First-principles data

Cs2H2SSe in Pm, No. 6 was studied in derived from HSE06, and from the study of self-trapping (r2SCAN+rVV10, with the carrier's self-interaction removed), with any spin-orbit correction, where its calculated energy gap, corrected for any spin-orbit coupling, minus the depth of the self-trapped hole (STH) state measured from the VBM equals 1.53 eV.
Ag2Mg9Y3 in Immm, No. 71 was studied in DFT-r2SCAN, where its elastic stiffness constant C11 equals 83.2 GPa, its elastic stiffness constant C12 equals 35.4 GPa, its elastic stiffness constant C13 equals 25.8 GPa, its elastic stiffness constant C22 equals 67.1 GPa, its elastic stiffness constant C23 equals 41.5 GPa and its elastic stiffness constant C33 equals 74.8 GPa.
Within r2SCAN+rVV10, Rb3InS3 in C2/m is found to have a mean force-constant self-term for Rb of 30 N/m, a mean force-constant self-term for In of 174 N/m and a mean force-constant self-term for S of 88 N/m.
Within r2SCAN+rVV10, C15H22O2 in P2_1, No. 4 is found to have an electron mass parallel to the b-axis of 2.7 m_0.
YBi2IrO8 in Cmmm was studied in DFT-HSE06, where its max. abs. magnetic moment per Ir atom (within atomic spheres) equals 0.90 μ_B and its max. abs. magnetic moment per O atom (within atomic spheres) equals 0.18 μ_B.
largely disordered AgBa on amorphous ZrO2 was studied in DFT-r2SCAN (remark: a learned potential made the glass), where its workfunction of the detached gate metal equals 2.392 eV and its unrelaxed W_sep equals 2.771 J/m2.
Nb3WS8 in R3m was studied in r2SCAN+rVV10, where its size of the spin moment per niobium atom with spin-orbit interaction included equals 0.45 μ_B and its total spin magnetic moment with spin-orbit coupling equals 2.57 μB per formula unit.
Within vdW-DF-cx, Ag2Br3INa2 in P4/mmm, No. 123 (remark: doubtful: the cell and its end members may not have kept one structure) is found to have a mixing energy relative to Na4Br3I and Ag4Br3I in the Pm-3m structure of 26.29 meV atom⁻¹.
RhTi2Zn in P4/mmm, No. 123 was studied in DFT-r2SCAN, where its reflectance at a wavelength of 450 nm equals 44 %, its reflectance at a wavelength of 550 nm equals 50 %, its reflectance at a wavelength of 633 nm equals 56 % and its reflectance at a wavelength of 650 nm equals 57 %.
Au3NbTe4 in P-43m, No. 215 was studied in r2SCAN with spin–orbit coupling (remark: The undoped crystal's own electrons and holes change the coefficient by 10 μV/K or more up to 10¹⁸ per cm³ at 900 K, and the second set's often at heavier doping and lower temperature too. Those values hang on the gap, and on giving electrons and holes the same relaxation time. r2SCAN usually makes a gap too narrow. HSE06 gives these bands a gap of 1.46 eV), where its intrinsic Seebeck coefficient at 600 K with DOS scattering equals 898 μV/K and its intrinsic Seebeck coefficient at 900 K with DOS scattering equals 593 μV/K.
Within DFT-r2SCAN, a (110)-oriented surface of Ba2Fe2LiN3 in C2/c, No. 15 (N termination above Fe) is found to have a sphere-integrated magnetic moment of the topmost iron atoms of 2.57 μ_B.
Within DFT-HSE06, Sn substituting for P in Li2SrAg2P2 in R-3m (1 in 8) (remark: doubtful: it includes the strain energy of another functional's geometry) is found to have a substitution energy E_sub of 1.6 eV.
amorphous SiYAlON (19.6 at.% Si, 12 at.% Y, 8.4 at.% Al, 40.8 at.% O and 19.2 at.% N) was studied in r2SCAN+rVV10 (remark: a learned potential made the glass; this method failed its lab check; its conductivities tend to be low), where its 100 K thermal conductivity by the Allen-Feldman (AF) method equals 0.394 W m-1 K-1, its 150 K thermal conductivity by the Allen-Feldman (AF) method equals 0.569 W m-1 K-1, its 200 K thermal conductivity by the Allen-Feldman (AF) method equals 0.698 W m-1 K-1, its 250 K thermal conductivity by the Allen-Feldman (AF) method equals 0.792 W m-1 K-1, its 400 K thermal conductivity by the Allen-Feldman (AF) method equals 0.956 W m-1 K-1 and its 500 K thermal conductivity by the Allen-Feldman (AF) method equals 1.01 W m-1 K-1.
Within DFT-r2SCAN, Np3(SH)S5 in Cmc21 is found to have a total spin magnetic moment with spin-orbit coupling of 9.61 μB per formula unit.
Ti6Ni4InGa in I4/mmm was studied in DFT-r2SCAN, where its volume per atom equals 15 Å³/atom.
Within DFT-r2SCAN, AgAuGeTe4Zn in I-4, No. 82 is found to have a ΔH_f of -0.2 eV per atom.
Li on Sr's site in Sr2YAg5S6 in C2/m (in the growth that favours it most) was studied in r2SCAN with HSE06 band edges, where its charge-state 0 formation energy (E_F at the VB maximum) equals 1.29 eV and its charge-state -1 formation energy (E_F at the VB maximum) equals 1.35 eV.
InSn2Se4 in I-42d (at 300 K) was studied in r2SCAN+rVV10 (remark: metallic, and in good metals electrons carry most of the heat; the lattice part leaves out scattering by electrons, so may be too high), where its phonon thermal conductivity (κ_ph) equals 0.66 W m-1 K-1, its lattice thermal conductivity without isotope scattering equals 0.66 W m-1 K-1, its phonon thermal conductivity κ_ph in grains of size 100 nm equals 0.56 W m-1 K-1, its thermal diffusivity due to phonons equals 0.46 mm²/s, its ρc_v equals 1.44 MJ/(m³ K) and its heat-capacity-weighted mean anharmonic linewidth relative to frequency (%) equals 4.7.
Within MS-PBEl, Pb_V in Si2V in P3_212, No. 153 (1 in 9) is found to have a mean density of states in a window of roughly ±0.4 eV centred on E_F of 0.423 states/eV per atom.
Within DFT-HSE06, Gd2O10Th2U in Immm, No. 71 is found to have a calculated E_g of 3.0 eV.
In2Ga2Te3S in Fmm2 was studied in MACE-MPA-0 (machine-learned potential), where its volume per atom equals 30 Å³/atom.
Within r2SCAN+DMFT at 600 K with a fixed double counting, paramagnetic, FeGeTa in Pnma, No. 62 (double counting: fixed, bands: r2scan, kelvin: 600) is found to have a charge gap of the paramagnetic DMFT solution of 0.0 eV, a DMFT mass enhancement of 1.32, an electronic specific heat coefficient γ per formula unit from dynamical mean-field theory of 7.2 mJ/(mol K²), a maximum persistent local magnetic moment along one axis in the paramagnetic state (DMFT) of 0.28 μ_B and a largest equal-time local moment along one axis in DMFT of 1.72 μ_B.
Zr3Zn in P4/nmm was studied in DFT-r2SCAN, where its calculated E_g equals 0.0 eV.
Within r2SCAN+rVV10, Cs3PmS6U2 in C2/m, No. 12 is found to have an E_hull of 0.0 meV atom⁻¹, a crystal density of 5.53 g cm⁻³, a total moment (4f moments not included) of 6 μB per formula unit and an E_form (SOC) of -1.873 eV per atom.
Within DFT-r2SCAN, C4FeLu2 in Ibam, No. 72 is found to have a magnetic moment of 0.0 μB/atom.
Within r2SCAN+rVV10, a film of hexagonal WC(10-10) on cubic SrTiO3(110) (remark: this method failed a lab check: work of separation) is found to have a work of separation per unit area of 1.20 J/m2.
Within r2SCAN+rVV10 with HSE06 band edges, Co(0001)/YTaO4(010) (M′-fergusonite type) is found to have an E_c − E_F at the interface of 1.19 eV.
Within OFR2, C3NV6 in R3, No. 146 (remark: doubtful: it includes the strain energy of another functional's geometry) is found to have a ΔH_f of -0.8 eV per atom.
Ba3GeS5 in Pnma was studied in r2SCAN0, where its lattice constant a equals 12.086 angstrom, its b-axis lattice constant equals 9.569 angstrom and its cell length c equals 8.657 angstrom. Experiment gives it a = 12.053, b = 9.55, c = 8.598 Å (296 K, diffraction, on the paper's own axes).
C10H22MgO2 in C2/c, No. 15 was studied in r2SCAN+rVV10, where its B/G equals 2.14, its longitudinal sound velocity equals 4.25 km s⁻¹, its transverse elastic wave velocity v_t equals 2.28 km s⁻¹, its mean sound velocity v_m equals 2.55 km s⁻¹, its Debye temperature T_D equals 377 K and its minimal lattice thermal conductivity (k_min) equals 1.2 W m-1 K-1.
Electrons in Cs2LiAsO4 in Cmc21 was studied in r2SCAN with spin–orbit coupling, where its S (300 K, doping 1e+18 cm⁻³) equals -389 μV/K, its S (300 K, doping 1e+19 cm⁻³) equals -200 μV/K and its S (300 K, doping 1e+20 cm⁻³) equals -62 μV/K.
ferroelectric RbH2PO4 in Fdd2 was studied in DFT-r2SCAN, where its shortest H–O bond length equals 1.03 angstrom, its shortest P–O bond length equals 1.51 angstrom and its shortest Rb–O bond length equals 2.93 angstrom.